Calculations on ordered Mg0.75Cd0.25O (No. 65) with DFT (r2SCAN) yield a shear modulus of 98.2 GPa, a Young's modulus of 244 GPa, a Poisson ratio of 0.24, a density of 5.00 g/cm³, a hydrostatic bulk modulus of 159 GPa and a universal anisotropy index of 0.11.

Calculations on Hf15SiO32 (P1) with DFT (r2SCAN) yield a shear modulus of 90.9 GPa, a Young's modulus of 236 GPa, a Poisson ratio of 0.30, a density of 9.74 g/cm³, a hydrostatic bulk modulus of 191 GPa and a universal anisotropy index of 0.46.

With DFT (r2SCAN), we obtain for Y8Si11 (No. 44) a shear modulus of 67.1 GPa, a Young's modulus of 162 GPa, a Poisson ratio of 0.20, a density of 4.35 g/cm³, a hydrostatic bulk modulus of 90.8 GPa and a universal anisotropy index of 0.24.

With r2SCAN+rVV10, we obtain for C6H10Cl6O2 (No. 14) a shear modulus of 5.0 GPa, a Young's modulus of 12.9 GPa, a Poisson ratio of 0.30, a density of 1.78 g/cm³, a hydrostatic bulk modulus of 10.6 GPa and a universal anisotropy index of 0.80.

Calculations on Ta7Fe6 (R-3m) with DFT (r2SCAN) yield a shear modulus of 97 GPa and a Young's modulus of 251 GPa. Measurements on Ta7Fe6 (R-3m) find a Young's modulus of 257 GPa (nanoindentation).

Calculations on Pd2Ni2Ti2ZrAs4 (No. 6) with DFT (r2SCAN) yield a shear modulus of 62.5 GPa, a Young's modulus of 163 GPa, a Poisson ratio of 0.31, a density of 7.69 g/cm³, a hydrostatic bulk modulus of 141 GPa and a universal anisotropy index of 0.17.

Calculations on SnPb7Te8 (No. 225) with r2SCAN+rVV10 yield a shear modulus of 28.0 GPa, a Young's modulus of 69.5 GPa, a Poisson ratio of 0.24, a density of 7.93 g/cm³, a hydrostatic bulk modulus of 45.0 GPa and a universal anisotropy index of 2.6.

Calculations on CdZnS2 (I-42d) with DFT (r2SCAN) yield a shear modulus of 24.8 GPa, a Young's modulus of 66.5 GPa, a Poisson ratio of 0.34, a density of 4.51 g/cm³, a hydrostatic bulk modulus of 68.8 GPa and a universal anisotropy index of 1.1.

With r2SCAN+rVV10, we obtain for IrLa6S5 (No. 12) a shear modulus of 36.3 GPa, a Young's modulus of 94.7 GPa, a Poisson ratio of 0.30, a density of 6.39 g/cm³, a hydrostatic bulk modulus of 80.4 GPa and a universal anisotropy index of 0.41.

Calculations on CuAl2Se4 (I-4) with r2SCAN+rVV10 yield a shear modulus of 12 GPa and a Young's modulus of 33 GPa.

With r2SCAN+rVV10, we obtain for hafnium(III) iodide (No. 193) a shear modulus of 12.3 GPa, a Young's modulus of 29.3 GPa, a Poisson ratio of 0.19, a density of 6.26 g/cm³, a hydrostatic bulk modulus of 14.3 GPa and a universal anisotropy index of 0.94.

Calculations on AuPd3Mg2 (No. 65) with DFT (r2SCAN) yield a shear modulus of 48.1 GPa, a Young's modulus of 128 GPa, a Poisson ratio of 0.33, a density of 9.90 g/cm³, a hydrostatic bulk modulus of 128 GPa and a universal anisotropy index of 1.3.

Calculations on Ca3C18F2 (Cm) with r2SCAN+rVV10 yield a shear modulus of 86 GPa and a Young's modulus of 215 GPa.

Calculations on RuLaGeN (No. 129) with DFT (r2SCAN) yield a shear modulus of 57.5 GPa, a Young's modulus of 152 GPa, a Poisson ratio of 0.32, a density of 7.78 g/cm³, a hydrostatic bulk modulus of 139 GPa and a universal anisotropy index of 0.30.

Calculations on Sc3Pd2Al (P4/mmm) with DFT (r2SCAN) yield a shear modulus of 25.8 GPa, a Young's modulus of 71.0 GPa, a Poisson ratio of 0.37, a density of 5.63 g/cm³, a hydrostatic bulk modulus of 84.0 GPa and a universal anisotropy index of 14.

With r2SCAN+rVV10, we obtain for Sb3AsS6 (No. 11) a shear modulus of 8.2 GPa, a Young's modulus of 22.3 GPa, a Poisson ratio of 0.36, a density of 4.25 g/cm³, a hydrostatic bulk modulus of 22.9 GPa and a universal anisotropy index of 16.

With DFT (r2SCAN), we obtain for Hf3Sc3MnN8 (No. 166) a shear modulus of 166 GPa, a Young's modulus of 399 GPa, a Poisson ratio of 0.20, a density of 7.93 g/cm³, a hydrostatic bulk modulus of 225 GPa and a universal anisotropy index of 0.06.

With DFT (r2SCAN), we obtain for Sr2Mg2Zn (C2/c) a shear modulus of 11.7 GPa, a Young's modulus of 30.5 GPa, a Poisson ratio of 0.30, a density of 3.04 g/cm³, a hydrostatic bulk modulus of 25.2 GPa and a universal anisotropy index of 0.91.

Calculations on Zn3K2O4 (No. 15) with DFT (r2SCAN) yield a shear modulus of 30.0 GPa, a Young's modulus of 77.1 GPa, a Poisson ratio of 0.29, a density of 4.31 g/cm³, a hydrostatic bulk modulus of 59.3 GPa and a universal anisotropy index of 0.30.

With r2SCAN+rVV10, we obtain for LiCu2SbS4 (I-42m) a shear modulus of 23 GPa and a Young's modulus of 62 GPa.

Calculations on YNi4ZnGa2 (R-3m) with DFT (r2SCAN) yield a shear modulus of 48.3 GPa, a Young's modulus of 129 GPa, a Poisson ratio of 0.33, a density of 7.74 g/cm³, a hydrostatic bulk modulus of 124 GPa and a universal anisotropy index of 0.86.

With DFT (r2SCAN), we obtain for Y2RuZnC (P4/mmm) a shear modulus of 66.7 GPa, a Young's modulus of 168 GPa, a Poisson ratio of 0.26, a density of 6.24 g/cm³, a hydrostatic bulk modulus of 112 GPa and a universal anisotropy index of 1.6.

Calculations on AlB2-type titanium diboride (No. 191) with DFT (r2SCAN) yield a shear modulus of 266 GPa and a Young's modulus of 596 GPa. As measured, TiB2 (P6/mmm) has a shear modulus of 259 GPa (polycrystal, dynamic resonance) and a Young's modulus of 551 GPa (298 K).

With DFT (r2SCAN), we obtain for AlB2-type tantalum diboride a shear modulus of 206 GPa, a Young's modulus of 507 GPa, a Poisson ratio of 0.23, a density of 12.3 g/cm³, a hydrostatic bulk modulus of 316 GPa and a universal anisotropy index of 0.26. In experiments on it, the shear modulus is 228 GPa (powder), the Young's modulus is 550 GPa, the density is 12.4 g/cm³ (ceramic, bulk density) and the bulk modulus is 336.3 GPa (AlB2-type hexagonal, powder, equation of state from high-pressure X-ray diffraction).